Calculations on holes in tantalum oxyphosphate in Pnma with HSE06 with spin–orbit coupling yield a S at carrier concentration 1e+18 cm⁻³ and T = 600 K of 746 uV/K, a S at carrier concentration 1e+19 cm⁻³ and T = 600 K of 548 uV/K, a S at carrier concentration 1e+20 cm⁻³ and T = 600 K of 349 uV/K and a S at carrier concentration 1e+21 cm⁻³ and T = 600 K of 145 uV/K.

Calculations on Bi2SeS2 in R-3m with r²SCAN+rVV10 (remark: without LO-TO splitting) yield a highest Γ-point phonon frequency of 259 cm⁻¹.

Calculations on Cs2Ag3GaTe4 in Ibam with r²SCAN+rVV10 yield a cell volume per atom of 32.0 Å³ per atom.

Calculations on Li3Nb4VO12 in P1 with HSE06 yield a computed E_gap of 0.00 eV.

Calculations on M-YTaO4 in C2/c with HSE06 (remark: without LO-TO splitting) yield a highest Γ-point phonon frequency of 831 cm⁻¹. In experiments on it, the highest zone-centre phonon is 825 cm⁻¹ (powder, Raman at room temperature).

Calculations on Au2Ga2Se3S in C2 with r²SCAN yield a stiffness matrix element C44 of 14.9 GPa, a stiffness matrix element C55 of 8.9 GPa, a stiffness matrix element C66 of 32.3 GPa, a stiffness matrix element C15 of 0.2 GPa, a stiffness matrix element C25 of 7.0 GPa and a stiffness matrix element C35 of 3.9 GPa.

With r²SCAN, we obtain for Y5NbN6 in C2/m (remark: metallic, and in good metals electrons carry most of the heat) a K/μ of 1.36, a longitudinal speed of sound of 7.75 km s⁻¹, a speed of sound (transverse waves) of 4.72 km s⁻¹, a mean sound speed of 5.21 km s⁻¹, a Debye temperature of 648 K and a κ_min of 1.7 W/mK.

With r²SCAN, we obtain for Nb3Pt4Ga2 in C2/m a cell volume per atom of 15.7 Å³ per atom.

With r²SCAN, we obtain for TmNiAl4 in Cmcm a stiffness matrix element C44 of 59.2 GPa, a stiffness matrix element C55 of 91.3 GPa and a stiffness matrix element C66 of 74.5 GPa.

With PET-OMat-S (machine-learned potential), we obtain for Ba2Ga3Si in P6/mmm a cell volume per atom of 28.4 Å³ per atom.

Calculations on MnCo6Al5 in Cmmm with r²SCAN yield a heat of formation of -0.46 eV/atom.

Calculations on CuNi3Se6 in R3 with r²SCAN yield an optical absorption per unit volume of a small spherical particle in water between 400 and 700 nm of 20 μm²/μm³ and an optical absorption per unit volume of a small spherical particle in water between 700 and 1350 nm of 4.8 μm²/μm³.

Calculations on Os3Be17 in Im-3 with r²SCAN yield a bare plasma frequency ω_pl of 1.81 eV, an rms Fermi velocity ⟨v_F²⟩^(1/2) of 2.95 ×10⁵ m/s and a product of resistivity and mean free path of 46.1 ×10⁻¹⁶ Ω m².

Calculations on AgCrF6 in P-1 (calculated at 300 K) with r²SCAN+U yield a median group velocity of heat-carrying phonons along the direction of lowest thermal conductivity of 1.5 km s⁻¹ and a median τ_ph (heat carriers, lowest-κ direction) of 4.8 ps.

With HSE06, we obtain for spinel tin nitride a computed E_gap of 1.64 eV. As measured, it has a band gap of 1.55 eV (γ, spinel).

With HSE06+D3(BJ), we obtain for NbSn2Se4Te2 in P3m1 (remark: doubtful: it includes the strain energy of another functional's geometry) a heat of formation of -0.23 eV/atom.

With r²SCAN, we obtain for RbNa3(O2)4 in I4/mmm a computed E_gap of 0.00 eV.

Calculations on Fe2Ni2Cu in C2/m with r²SCAN yield a Fe 3d orbital occupancy per atom of 6.7, an occupied Fe 3d band center relative to the Fermi level of -3.11 eV, a Ni 3d orbital occupancy per atom of 8.8, an occupied Ni 3d band center relative to the Fermi level of -2.29 eV, a Cu 3d orbital occupancy per atom of 9.7 and an occupied Cu 3d band center relative to the Fermi level of -3.34 eV.

Calculations on Ba3AlP3 in Cmce with the study of doping limits (r²SCAN, against HSE06's band edges) yield an n-type Fermi-level pinning position below the conduction band edge of -0.34 eV and a p-type Fermi-level pinning energy above the valence-band maximum of -0.04 eV.

Calculations on Zr2Si2TeSe in P4mm (-2% biaxial strain in the (110) plane) with HSE06 yield a lowest ω_opt(Γ) (< 0 if imaginary) of 92.47 cm⁻¹.

With r²SCAN+rVV10, we obtain for Fr2USe4 in I4/mmm a computed E_g (direct) of 0.43 eV, a computed band gap in the presence of spin-orbit coupling of 0.08 eV and a computed min. direct gap (incl. SOC) of 0.08 eV.

With r²SCAN, we obtain for CuBe2GaSe4 in I-42m a temperature coefficient of the valence band edge at room temperature (fixed lattice) of 0.07 meV/K, a zero-point shift ΔE_VBM without lattice expansion of 30 meV and a phonon-induced shift of the valence band top at room temperature in a fixed cell of 43 meV.

Calculations on HfNb5 in Cmmm with r²SCAN (remark: metallic, and in good metals electrons carry most of the heat) yield a K/μ of 5.64, a longitudinal speed of sound of 4.52 km s⁻¹, a speed of sound (transverse waves) of 1.71 km s⁻¹, a mean sound speed of 1.94 km s⁻¹, a Debye temperature of 218 K and a κ_min of 0.63 W/mK.

Calculations on Y2O3-ZrO2-La2O3 glass (26.7 mol% Y2O3 and 21.5 mol% La2O3, balance ZrO2) with r²SCAN+rVV10 (remark: a learned potential made the glass) yield a material density of 5.61 g/cm^3.